The electron affinity is 0.75 eV for hydrogen (H) and 0.097 eV for neodymium (Nd).